First-principles data

DFT-r2SCAN run on TmAgSn [P6₃mc] finished: interband ε2 (3 eV) = 13, interband ε2 (5 eV) = 7.7
r2SCAN+rVV10 with HSE06 band edges run on BeO(112̄0) covered by Nb(110) (remark: this method failed a lab check: a barrier's change between two metals on one substrate) finished: electron barrier = 4.50 eV, hole barrier = 5.09 eV
HSE06+BSE run on wurtzite BeO [P63mc], +2.25% shear strain between [1-100] and [11-20] finished: binding energy of the lowest direct exciton = 0.658 eV, energy of the lowest bright exciton = 8.892 eV, refractive index at 589 nm with excitons = 1.792; vs experimental value: unstrained BeO (hexagonal, P63mc): refractive index 1.719 (293 K); unstrained BeO (wurtzite, P63mc): exciton binding energy 175 meV
r2SCAN+U run on Ac₄Al₃VO₁₂ [Im3̄m] finished: electron density of states mass = 8.5 m_e, effective density of conduction states at 300 K = 6.2e+20 per cm³, distance to the next conduction band of its spin = 1.37 eV, distance to the conduction bottom of the other spin = 1.12 eV, hole mass = 16 m_e, hole density of states mass = 15 m_e
r2SCAN+rVV10 run on CuSb2F12 [P-1], (010) surface, ending in half a plane of Cu over 6 F, from the bulk band edges finished: surface electron affinity = 8.04 eV
r2SCAN+rVV10 run on NaSn5Br12 [C2/m] finished: net moment = 0.05 μB/atom
RS-DDH run on Ba₂WO₅ [Pnma], uniaxially strained by +1.2% along [100] finished: theoretical band gap = 4.96 eV; vs experimental value: unstrained Ba2WO5 (Pnma): band gap 3.9 eV (powder, UV-vis diffuse reflectance)
r2SCAN+rVV10 run on vertical ZrS₃/InSe heterostructure of monolayers finished: binding energy = 13.87 meV/Å², spacing = 3.429 Å, interface dipole = -0.001 eV
DFT-r2SCAN run on Zr₂NiP(100) [P2₁/m], outermost layer P, subsurface Zr finished: outer atoms move out from slab middle (P) = -0.11 Å
DFT-r2SCAN run on Gd6OsO12 [R-3] finished: magnetisation = 0.70 T
r2SCAN-L run on ordered GaAs₀.₅Sb₀.₅ [R3̄m] finished: density of states within about 0.4 eV of the Fermi level = 0.456 states/eV per atom
DFT-r2SCAN run on In₂Ga₂PSb₃ [P3m1] finished: lowest optical phonon at the zone centre (negative if imaginary) = 29.47 cm⁻¹
MACE-MPA-0 (machine-learned potential) run on LaZnGa3 [I-4m2] finished: lowest optical phonon at the zone centre (negative if imaginary) = 22.95 cm⁻¹
DFT-r2SCAN run on LaRu₂CP [Cmcm] finished: theoretical band gap = 0.00 eV
DFT-r2SCAN run on GdNi₂As₂ [I4/mmm] finished: states at the Fermi level = 0.34 per eV per atom
PET-OMAD-S (machine-learned potential) run on CsAgBr₂ [R3̄m] finished: lowest optical phonon at the zone centre (negative if imaginary) = 50.39 cm⁻¹